According to PBEsol+DMFT, Ir₄Co₂Ru₃ (Immm) has a Sommerfeld constant of 24.228 mJ/(mol K²).

At the PBEsol+DMFT level, Zr6MnFe2Rh3 (Cmmm) shows a Sommerfeld constant of 43.98 mJ/(mol K²).

According to PBEsol+DMFT, CoNi₃ (R3̄m) has a Sommerfeld constant of 71.80 mJ/(mol K²).

According to PBEsol+DMFT, MgNbCo2 (P4/mmm) has a Sommerfeld constant of 15.684 mJ/(mol K²).

At the PBEsol+DMFT level, the (101) surface of Co2TlSe2 (I4/mmm) (10.9 Å film) shows a Sommerfeld constant of 18.170 mJ/(mol K²).

At the PBEsol+DMFT level, the (110) facet of zircon-type praseodymium chromate(V) (PrCrO4) (5.1 Å film) shows a Sommerfeld constant of 38.718 mJ/(mol K²).

According to PBEsol+DMFT, NiAu (P4/nmm) has a Sommerfeld constant of 15.118 mJ/(mol K²).

According to PBEsol+DMFT, MgRu₂Ge₂ (I4/mmm) has a Sommerfeld constant of 2.430 mJ/(mol K²).

According to PBEsol+DMFT, ZrTiNb4Cd2 (P-4m2) (1 + 1 superlattice) has a Sommerfeld constant of 31.104 mJ/(mol K²).

According to PBEsol+DMFT, MoAlN2 (P3m1) has a Sommerfeld constant of 9.524 mJ/(mol K²).

According to PBEsol+DMFT, Ti₂Al₂C₃ (C2/m) (+6.75% shear strain between [001] and [010]) has a Sommerfeld constant of 6.202 mJ/(mol K²).

At the PBEsol+DMFT level, ordered FeS₀.₅Te₀.₁₂₅Se₀.₃₇₅ (I4mm) shows a Sommerfeld constant of 3.524 mJ/(mol K²).

According to PBEsol+DMFT, TaCo₂B₄ (Immm) has a Sommerfeld constant of 5.607 mJ/(mol K²).

At the PBEsol+DMFT level, a Fe₆ZrGe₄(0001) slab (R3̄m) (19.7 Å film) (remark: not the ground state) shows a Sommerfeld constant of 325.6 mJ/(mol K²).

According to PBEsol+DMFT, SrTiNiAs₂ (F222) has a Sommerfeld constant of 2.055 mJ/(mol K²).

At the PBEsol+DMFT level, Ti₆C (P3̄1m) shows a Sommerfeld constant of 13.678 mJ/(mol K²).

According to PBEsol+DMFT, 1T-vanadium ditelluride (VTe2) (P3̄m1) (-3% biaxial strain in the (0001) plane) has a Sommerfeld constant of 15.321 mJ/(mol K²).

According to PBEsol+DMFT, Mg₂RhAu (Fm3̄m) has a Sommerfeld constant of 5.704 mJ/(mol K²).

At the PBEsol+DMFT level, TiVSn₂S₈ (P2/m) (+1% biaxial strain in the (001) plane) shows a Sommerfeld constant of 33.14 mJ/(mol K²).

According to PBEsol+DMFT, RuIrO₄ (I4₁md) has a Sommerfeld constant of 10.476 mJ/(mol K²).

At the PBEsol+DMFT level, Co₃Pt₅ (Pmm2) (on the lattice of Co3Ni5) shows a Sommerfeld constant of 56.944 mJ/(mol K²).

At the PBEsol+DMFT level, Au₃VTe₄ (P4̄2m) shows a Sommerfeld constant of 7.056 mJ/(mol K²).

At the PBEsol+DMFT level, kotulskite (palladium monotelluride) (PdTe) (P6₃/mmc) shows a Sommerfeld constant of 2.528 mJ/(mol K²). Experiment gives PdTe (P63/mmc) a Sommerfeld coefficient of 6.3 mJ/(mol K²) (below 10 K, from the heat capacity, on a polycrystal).

According to PBEsol+DMFT, a VRhNiZn(110) slab (P4mm) (7.7 Å film) has a Sommerfeld constant of 10.568 mJ/(mol K²).

According to PBEsol+DMFT, NbPt₅Zn₂ (I4/mmm) has a Sommerfeld constant of 8.632 mJ/(mol K²).

At the PBEsol+DMFT level, ZrRuIrIn (I4̄m2) shows a Sommerfeld constant of 0.964 mJ/(mol K²).

According to PBEsol+DMFT, LiBa2RuO6 (Fm-3m) has a Sommerfeld constant of 20.42 mJ/(mol K²).

According to PBEsol+DMFT, L12 trinickel silicide (Ni3Si) has a Sommerfeld constant of 7.156 mJ/(mol K²).

At the PBEsol+DMFT level, TiHfWC₃ (Imm2) shows a Sommerfeld constant of 4.266 mJ/(mol K²).

According to PBEsol+DMFT, Hf2CrZn (P4/mmm) has a Sommerfeld constant of 11.184 mJ/(mol K²).

According to PBEsol+DMFT, Nb₄AlSn (I422) has a Sommerfeld constant of 14.718 mJ/(mol K²).

At the PBEsol+DMFT level, V₃N (P6₃22) (on the lattice of W3N) shows a Sommerfeld constant of 14.064 mJ/(mol K²).